Computed values

compound; space group; system; functional; remark; result; experiment
CoNiAl2; P4/mmm; (110) surface, 6.1 Å film; DFT-PBEsol; doubtful: it includes the strain energy of another functional's geometry; surface energy σ 2.1 J/m2; -
zinc-blende BeS; -; -; PET-MAD-S 1.6+D3(BJ) (machine-learned potential); -; "isotropic average of the lattice thermal conductivity tensor at 300 K 176.5 W/(m K); average κL at 300 K (isotopically pure) 193.3 W/(m K)"; -
rock-salt ScS; Fm-3m; under uniaxial strain of +2.4% in the [001] direction, other dimensions fixed; DFT-PBEsol; doubtful; "phonon resistivity ρph perpendicular to c at T = 300 K 35.68 μΩ-cm; phonon-limited electrical resistivity ρc at 300 K 49.31 μΩ-cm; electron-phonon coupling constant λ 1.095; electron mean free path λ (300 K) 2.362 nm"; "unstrained ScS (Fm-3m): resistivity 20 μΩ cm (300 K); unstrained ScS (rocksalt, Fm-3m): electron–phonon coupling constant 0.61 (ceramic, by McMillan's formula, specific heat with McMillan formula)"
Mo3 Ta1; P4/mmm; -; DFT-r2SCAN; -; "phonon resistivity ρph perpendicular to c at T = 300 K 4.561 μΩ-cm; phonon-limited electrical resistivity ρc at 300 K 4.510 μΩ-cm; electron-phonon coupling constant λ 0.249; electron mean free path λ (300 K) 19.00 nm"; -
Cs1 Fe1 P2 Zn1; P2_1/c; -; r2SCAN+rVV10; -; "maximum atomic magnetic moment μ_max 3.03 Bohr magnetons; magnetic polarization J 0.00 T; lowest energy among non-FM spin configurations, referenced to FM -447 meV per magnetic atom"; -
O2 Os1; P4_2/mnm; +3% biaxial strain parallel to (001); DFT-PBEsol; -; minimum optical phonon frequency ω_min at the Γ point (imaginary modes negative) 155.9 cm⁻¹; -
BaPtSb; P-6m2; (11-20) surface, 11.5 Å film; DFT-PBE; -; workfunction 3.5 eV; -
Hg1 In1; P-3m1; -; r2SCAN+rVV10; -; heat of formation 0.0 eV/atom; -